zinc hafnium oxide ZnHfO₃ [R3c]; r2SCAN meta-GGA; calculated electronic band gap 4.25 eV
lanthanum gold sulfide LaAuS [Cmce]; r²SCAN+rVV10; formation enthalpy -1.71 eV per atom
Sr-Ca-Au-Ga compound SrCaAu₂Ga₂ [P3̄m1], ε_[11̄00] = +1.5%, uniaxial; r2SCAN meta-GGA; minimum optical phonon frequency ω_min at the Γ point (imaginary modes negative) 57.34 1/cm
hafnium cobalt selenide Hf₄CoSe₈ [C2/m]; HSE06 hybrid DFT (remark: doubtful: it includes the strain energy of another functional's geometry); formation enthalpy -1.40 eV per atom
indium zirconium selenide In₂ZrSe₃ [P2₁/m]; r2SCAN meta-GGA; mass density 5.42 g/cm^3; energy above the convex hull of competing phases 38 meV atom⁻¹; cohesive energy per atom 3.99 eV per atom
BaInSiH [P3m1]; r2SCAN meta-GGA; effective mass of holes in the a–b plane 0.25 m_0; m*_h,∥c 1.3 m_0
Cr-Rh-Ir compound Cr₅Rh₆Ir [Immm]; r2SCAN meta-GGA; maximum spin moment within an atomic sphere 2.88 μ_B
Mo-Ni-Ag-Al compound MoNiAg₂Al₆ [Amm2], ε_[100] = -2%, uniaxial; PBEsol+DMFT; calculated electronic band gap 0.00 eV
Ti2AlN [P63/mmc], +2.25% shear strain between [0001] and [11-20]; optB88-vdW; density of states within about 0.2 eV of the Fermi energy 0.477 states/eV per atom; strain-induced change in total energy 2.642 meV atom⁻¹; shear stress 2.856 GPa
Ru-Al compound Ru₂Al₃ [I4/mmm], (001)-plane biaxial strain: -0.5%; PET-OMAD-S (machine-learned potential); strain-induced change in total energy 0.655 meV atom⁻¹; average in-plane stress (tensile positive) -1.572 GPa
Y-Sc-In compound Y₄ScIn₂ [R3̄m]; r2SCAN meta-GGA; absorption cross section per unit volume of a small sphere in water from 400 to 700 nm 19 μm²/μm³; absorption cross section per unit volume of a small sphere in water from 700 to 1350 nm 6.3 μm²/μm³
RbMg₄PAs₂ [P4/mmm]; DFT (PBEsol) (remark: doubtful); static ε_r 14.8
mercury tantalum niobium oxide Hg₂TaNbO₆ [P1]; r²SCAN with independent particles and HSE06's gap, at long wavelengths; long-wavelength birefringence in the independent-particle approximation 0.350; independent-particle refractive index in the long-wavelength limit 2.08
MnGeBr₄ [C2/m]; HSE06 hybrid DFT; size of the largest magnetic moment inside any manganese atomic sphere 4.57 μ_B
copper mercury tin sulfide Cu₂HgSnS₄ [Pmn2₁], mobile holes (h⁺); HSE06 + SOC; largest ratio of power factor to scattering time at room temperature with a thermopower of at least 100 μV/K in magnitude 8.8 ×10¹⁰ W/(m K² s)
iron chromium selenide FeCr₂Se₄ [C2/m], (110) face, 6.8-Å-thick slab; HSE06 hybrid DFT (remark: doubtful: the run may have ended in a false, metastable or unconverged electronic or spin state); calculated electronic band gap 0.00 eV
rock salt indium(III) arsenide [Fm3̄m], ε_[110] = -4.5%, uniaxial; PET-MAD-S 1.6 (machine-learned potential); mean atomic volume 22.6 Å³ per atom [measured: unstrained InAs (F-43m): volume 27.79 Å³/atom (diffraction)]
copper scandium tin selenide CuScSn₂Se₅ [Cmc2₁]; r²SCAN+rVV10; Cu 3d partial density of states at the Fermi level per eV per Cu atom 0.61; Sc 3d partial density of states at the Fermi level per eV per Sc atom 0.24; Sn 5s partial density of states at the Fermi level per eV per Sn atom 0.24; Sn 5p partial density of states at the Fermi level per eV per Sn atom 0.20; Se 4p partial density of states at the Fermi level per eV per Se atom 0.54
strontium cerium uranium nitride Sr₃Ce₂UN₆ [C2/m]; r2SCAN meta-GGA; mean atomic volume 17.0 Å³ per atom
vanadium niobium carbide VNbC [R3m]; r2SCAN meta-GGA; resistivity–mean free path product in the basal plane 11.85 10⁻¹⁶ Ω m²; ρλ product along [001] 10.27 10⁻¹⁶ Ω m²
wurtz-stannite Cu₂MgSiS₄, vacant S site (Va_S), 2a position with (x, y, z) = (0, 0.36, 0.89); r²SCAN with HSE06 band edges (remark: further charges may be stable); transition level ε(2+/0) measured from the VBM 0.49 eV; transition level ε(2+/0) measured down from the CBM 2.57 eV; transition level ε(0/1-) measured from the VBM 2.25 eV; transition level ε(0/1-) measured down from the CBM 0.81 eV; transition level ε(1-/2-) measured from the VBM 2.70 eV; transition level ε(1-/2-) measured down from the CBM 0.37 eV
calcium indium antimonide Ca₅In₂Sb₆ [Pbam]; HSE06 hybrid DFT; calculated electronic band gap 0.64 eV [measured: optical gap 0.64 eV (Ca5Ga2As6 type, optical absorption)]
orthorhombic SrGd₂O₄ (001) on tetragonal AlInAs₂ (100) [zincblende (110)]; r²SCAN+rVV10 with HSE06 band edges (remark: 4f levels left out); VBO (SrGd₂O₄ − AlInAs₂) -2.23 eV; CBO (SrGd₂O₄ − AlInAs₂) 1.46 eV
Ni-Ru-Al compound NiRuAl₃ [Cmmm], SL with (m, n) = (1, 1); HSE06 hybrid DFT; formation enthalpy -0.68 eV per atom
rubidium indium aluminum iodide RbInAl₂I₈ [P3̄]; r²SCAN+rVV10; n(I 5p) per atom summed over filled states 5.3; barycentre of the filled part of the I 5p band referenced to the valence band edge E_v -2.04 eV
WRh2Pt4 [C2/m]; r2SCAN meta-GGA; formation enthalpy -0.22 eV per atom
Cs₃YAl₂V₈Si₁₄O₄₆ [P1]; r²SCAN+U+rVV10; mass density 2.87 g/cm^3; energy above the convex hull of competing phases 59 meV atom⁻¹
Ba-Cu-Al compound BaCuAl₆ [P4/mmm]; r2SCAN meta-GGA; abs(C_Q) for Cu 2.31 MHz; highest pure quadrupole resonance frequency of copper 1.16 MHz
amorphous 61.3La₂O₃–38.7ZrO₂ (mol%); r²SCAN with HSE06's shift (remark: a learned potential made the glass); calculated E_Tauc 5.085 eV; n at 633 nm 2.097
sodium copper titanium sulfide NaCuTiS₃ [Pnma], Ti-on-Cu antisite (Ti_Cu), growth conditions giving the lowest defect formation energy; r²SCAN with HSE06 band edges; formation energy E_f of the defect with charge +1 for a Fermi level at the top of the valence band 0.08 eV
magnesium vanadium fluoride MgVF₅ [P2₁/c]; r²SCAN+U; abs(C_Q) for V 8.20 MHz; highest pure quadrupole resonance frequency of vanadium 1.75 MHz
Zn2SiTe4 [I-42m]; mBEEF (remark: doubtful); reciprocal of the direction-averaged inverse hole effective mass 0.466 m_0